DFT results

[DFT-PBE] double perovskite Gd₂ZnTiO₆: crystal density = 7.28 g/cm^3, decomposition energy (negative if stable) = 52 meV atom⁻¹, cohesive energy Ec = 6.19 eV per atom
[a calculation of effective masses (r²SCAN on HSE06's structure, without spin-orbit coupling)] P1 Rh1 S1 (Pca2₁): splitting between the spin-up and spin-down valence band maxima = 0.00 eV
[DFT-r2SCAN] Al3 Ru4 Ti1 (Im3̄m): ΔEf = -0.79 eV per atom
[DFT-r2SCAN] F6 Gd1 Rh1 (R3̄): highest magnetic moment on any atom = 6.84 μB, volume magnetization μ0M = 0.68 T, ferromagnetic stabilization energy relative to the lowest competing magnetic order = 0.0 meV per magnetic atom
[DFT-PBEsol] cubic boron arsenide (F4̄3m), -3% isotropic strain within the (001) plane (remark: without LO-TO splitting): highest-frequency Γ mode without LO–TO splitting = 723 1/cm [lab value: unstrained BAs (zinc blende, F-43m): highest zone-centre phonon 698 cm⁻¹ (single crystal, 294 K, Raman spectroscopy)]
[DFT-PBEsol] B3 beryllium telluride: lattice constant a = 5.610 Å, crystal density = 5.141 g/cm^3, mean nearest-neighbour (NN) spacing = 2.429 Å, average distance from Te to its 4 nearest neighbors = 2.429 Å [lab value: a = 5.626 Å (sphalerite, 298 K), density 5.09 g/cm³]
[DFT-r2SCAN] LiBH₄ (lithium tetrahydroborate) (P6₃mc): ion-clamped dielectric constant = 2.62, lowest zone-center optical phonon frequency = -306 1/cm, ω_max(Γ) with LO–TO splitting = 2571 1/cm
[r²SCAN+U] BiMnTeO6 (C2/c) (remark: the magnetic order is undecided): net spin moment = 0.44 μ_B/atom
[DFT-PBEsol] SrCa3Zn2N4 (Amm2): theoretical E_gap = 0.69 eV
[PBE+D3] GeSiN2O (Cm), (010) surface, 4.5 Å film (remark: doubtful: it includes the strain energy of another functional's geometry): surface energy per unit area = 2.09 J/m^2
[DFT-r2SCAN] B2 Re5 Si1 W2 (P4/mbm): ΔEf = -0.20 eV per atom
[WC] Mo1 Ta1 (P4/nmm), (2,2) superlattice: DOS within ~0.4 eV of EF = 0.623 states/eV per atom
[DFT-r2SCAN] Cu1 H1 Mn2 O4 (C2/m): crystal density = 4.84 g/cm^3, decomposition energy (negative if stable) = 21 meV atom⁻¹, cohesive energy Ec = 4.60 eV per atom
[HSEsol] Ca1 In2 P2 (P6₃/mmc): ΔEf = -0.71 eV per atom
[r²SCAN+rVV10] Cl2 F2 Ge1 Sn1 (P2₁): decomposition energy (negative if stable) = 15 meV atom⁻¹
[DFT-r2SCAN] Rh3 Ru4 Sc8 (Pm3̄m): crystal density = 6.85 g/cm^3, cohesive energy Ec = 5.67 eV per atom, electronic density of states at the Fermi level N(EF) = 0.47 per eV per atom
[DFT-r2SCAN] Ba1 Ge6 (R3̄c): cell volume per atom = 25.1 Å^3/atom [lab value: Ba1 Ge6 (Cmcm): volume 22.73 Å³/atom (293 K, diffraction)]
[r²SCAN+rVV10] metacinnabar (mercuric sulfide): crystal density = 7.54 g/cm^3, decomposition energy (negative if stable) = 42 meV atom⁻¹, cohesive energy Ec = 2.11 eV per atom [lab value: density 7.712 g/cm³ (sphalerite, 298 K, X-ray density), cohesive energy 95 kcal/mol (four-coordinate structure)]
[HSE06@PBE] PbSe (lead(II) selenide), nanosheet: ionization potential = 4.64 eV
[DFT-r2SCAN] As3 Li6 Mo1 (C2/m): crystal density = 3.56 g/cm^3, cohesive energy Ec = 2.97 eV per atom, electronic density of states at the Fermi level N(EF) = 0.209 per eV per atom
[DFT-HSE06] Cu1 Pt2 S4 (P2/m): theoretical E_gap = 0.90 eV
[DFT-r2SCAN] Hf2InC MAX phase (P63/mmc): ΔEf = -0.82 eV per atom
[bond-order (force field)] CdSe (Cmc21): cell volume per atom = 27.6 Å^3/atom [lab value: CdSe (P63mc): volume 28.05 Å³/atom (diffraction)]
[DFT-HSE06] Cu1 H1 S1 (Pmn2₁): theoretical E_gap = 2.40 eV